Simulation summary

* In8SnPb (No. 12), ε_biax = -0.8% in the (010) plane: HSE12s V/N 27.1 A^3/atom
* RbK2CeF8 (No. 119): r2SCAN meta-GGA V/N 18.3 A^3/atom
* NaIr2Ga2 (P4/nmm): r2SCAN meta-GGA V/N 17.7 A^3/atom
* Zn2GaAs5 (No. 121), without spin polarization: r2SCAN meta-GGA V/N 22.6 A^3/atom
* In4Bi3Sb (No. 215): MACE-MPA-0 (machine-learned potential) V/N 38.4 A^3/atom
* Ba2HfSTe2Se (No. 71), ε_biax = +1.6% in the (010) plane: HSE06 hybrid DFT V/N 33.1 A^3/atom
* Ga3AsN2 (No. 156): HSE06 hybrid DFT V/N 14.7 A^3/atom
* Pb2TeSe6 (C2/m): r2SCAN meta-GGA V/N 28.5 A^3/atom
* AuSn2SiAs3 (No. 8): r2SCAN+rVV10 V/N 24.8 A^3/atom
* CsVOBr2Cl2 (No. 5): GGA-PBEsol V/N 29.3 A^3/atom
* Sc2Rh4Pd2B (No. 139): GGA-PBEsol V/N 14.0 A^3/atom
* C5H4CuN2O4 (P21/c): r2SCAN+rVV10 V/N 9.9 A^3/atom
* MgZn2O3 (I-4m2), at 15 GPa: PET-OMat-S (machine-learned potential) V/N 11.2 A^3/atom
* L12 Pd3Sn (No. 221): GGA-PBEsol V/N 15.7 A^3/atom; vs lab value: volume 15.61 Å³/atom (diffraction)
* LaCu0.75Al0.25O3 (No. 167), random alloy: r2SCAN meta-GGA V/N 11.4 A^3/atom
* K4ReN3 (C2/c): r2SCAN meta-GGA V/N 22.6 A^3/atom
* MgCd2Hg2Se5 (No. 119), ε_biax = -0.8% in the (001) plane: GGA-PBEsol V/N 28.0 A^3/atom
* β-BeO, uniaxial [001] strain of +0.5%: GGA-PBEsol V/N 7.1 A^3/atom; vs lab value: unstrained BeO (P42/mnm): volume 6.97 Å³/atom (diffraction)
* Sc2Mo (No. 12): r2SCAN meta-GGA V/N 21.1 A^3/atom
* Pd4Ag5 (C2/m): PET-MAD-S 1.6 (machine-learned potential) V/N 16.2 A^3/atom
* La4SiGeBr4 (No. 10): PET-MAD-S 1.6+D3(BJ) (machine-learned potential) V/N 32.3 A^3/atom
* Nb2Ru7 (No. 12): GGA-PBEsol (remark: doubtful: it relaxed to a cell whose proportions differ from the given one's by over 8%) V/N 14.6 A^3/atom
* Kr (No. 194), pressure: 1.5 GPa: HSE06+D3 V/N 40.0 A^3/atom
* WIrCuAl3 (P2/m): r2SCAN meta-GGA V/N 17.2 A^3/atom
* Ir2NiGe (No. 69): r2SCAN meta-GGA V/N 13.2 A^3/atom
* Ca2Cu2AsSb (No. 59): GGA-PBEsol V/N 20.9 A^3/atom
* BaLaMgRuO6 (No. 82): r2SCAN meta-GGA V/N 12.7 A^3/atom
* MoSe2 (No. 187): r2SCAN+rVV10 V/N 22.6 A^3/atom
* Ni4Cu3 (No. 139), ε_biax = +0.75% in the (001) plane: MACE-MPA-0 (machine-learned potential) V/N 11.4 A^3/atom
* PbSnTe2 (No. 2), P-1 site ordering: PET-OMAD-S (machine-learned potential) V/N 32.2 A^3/atom
* Ta6W5Nb (No. 71): GGA-PBEsol V/N 16.7 A^3/atom
* Ca6ZrSe2S6 (No. 225): HSE06 hybrid DFT V/N 25.1 A^3/atom